Calculated properties

Task: estimate the HSE06 result for a complex of a Zn substitutional on Ga and a Ca substitutional on Ga in α-GaN.
Answer: binding energy E_b (energy released on pairing) for E_F = E_v + E_g/2 -0.48 eV, binding energy E_b (energy released on pairing) for n-type limit, E_F = E_c -0.48 eV and binding energy E_b (energy released on pairing) for neutral pair from neutral constituents 0.47 eV

Task: estimate the PBEsol on HSE06 bands + spin-orbit coupling result for negative charge carriers (e⁻) in InSiTe3 (P-31m, No. 162).
Answer: total density-of-states effective mass at 300 K 1.0 mₑ, band-edge effective density of states at T = 300 K 2.6 ×10¹⁹ per cm³, modelled thermoelectric power at 1 × 10¹⁸ carriers/cm³ and 300 K -470 μV K⁻¹, modeled maximum power factor at 300 K 18 μW/(cm K²), clamped-ion dielectric permittivity ε(∞) 11.8 and ε_s 19.0

Task: estimate the HSE06 result for Mn2ZnCs3Cl9 (R3m, No. 160).
Answer: maximum absolute local magnetic moment on Mn (atomic-sphere integration) 4.48 Bohr magnetons

Q: What does r2SCAN+rVV10 give for 61.4HfO2–20.5Al2O3–18.1SiO2 glass (mol%) (remark: a learned potential made the glass)?
A: The k_min(300 K) in the Cahill-Pohl model is 1.0 W/m·K, the high-T Cahill-Watson-Pohl minimum thermal conductivity is 1.2 W/m·K, the longitudinal sound speed c_L is 5.49 km s⁻¹ and the transverse sound speed c_T is 2.88 km s⁻¹.

Q: What does r2SCAN give for Ag3Ni2La2 (C2/m, No. 12)?
A: The La 5d projected DOS at the Fermi level (states/eV per La atom) is 0.60, the La 4f projected DOS at the Fermi level (states/eV per La atom) is 0.068, the Ni 3d projected DOS at the Fermi level (states/eV per Ni atom) is 0.41 and the Ag 4d projected DOS at the Fermi level (states/eV per Ag atom) is 0.032.

Q: What does HSE06 give for Ni3La2Sb4 (P-4m2, No. 115)?
A: The theoretical E_g (with SOC) is 0.00 eV.

Task: estimate the HSE06+D3 result for beta-GaS (P63/mmc) (+1.5% uniaxial strain along [11-20]).
Answer: CBM effective mass 0.48 mₑ

Task: estimate the PBEsol result for Sr6SeSTe4 (C2/m, No. 12).
Answer: lowest zone-centre optic mode frequency (negative when imaginary) 53.16 cm-1, mean electronic dielectric constant ε_∞ 5.950 and long-wavelength index of refraction (isotropic average) 2.439

Task: estimate the r2SCAN result for ScMg7TlSi7F48 (P1, No. 1).
Answer: D_calc 3.42 g cm⁻³, formation energy with respect to competing phases 33 meV per atom and crystal binding energy relative to isolated atoms 4.95 eV/atom

Task: estimate the PBEsol result for wurtzite MgS (P6_3mc, No. 186).
Answer: average volume per atom 22.5 Å3/atom
Experiment gives MgS (Fm-3m) a volume of 17.61 Å³/atom (diffraction).

Task: estimate the r2SCAN result for Sc2NiN2 (I4/mmm, No. 139).
Answer: mean Bader atomic volume of nickel 15.9 Å^3, mean Bader atomic volume of scandium 9.0 Å^3 and mean Bader atomic volume of nitrogen 12.3 Å^3

Q: What does HSE06 give for V2Ti2Hf2O13 (Cmm2, No. 35)?
A: The theoretical E_g (direct) is 3.22 eV.

Task: estimate the PET-OMat-S (machine-learned potential) result for Al2AsP (R3m).
Answer: lowest zone-centre optic mode frequency (negative when imaginary) 60.80 cm-1, κ_l,avg (300 K) 41.26 W/m·K, in-plane (⊥ c) lattice thermal conductivity at 300 K 49.16 W/m·K and orientation-averaged phonon thermal conductivity at 300 K for isotopically pure material 41.26 W/m·K

Task: estimate the r2SCAN result for AcSF (P4/nmm, No. 129).
Answer: energy above hull (E_hull) 0.0 meV per atom, crystal binding energy relative to isolated atoms 5.97 eV/atom, D_calc 7.31 g cm⁻³ and ΔH_f (incl. SOC) -3.505 eV/atom

Task: estimate the optB88-vdW result for TiGeO4 (I-4m2) (-2.4% biaxial strain in the (110) plane).
Answer: theoretical minimum vertical band gap 2.541 eV

Q: What does r2SCAN with HSE06 band edges give for a Ga substitutional on Si in FeSi2 (Cmce, No. 64) (on the 16g position, fractional coordinates 0.13, 0.23, 0.45)?
A: The emission linewidth at 300 K for electron capture by the 0 charge state is 0.28 eV.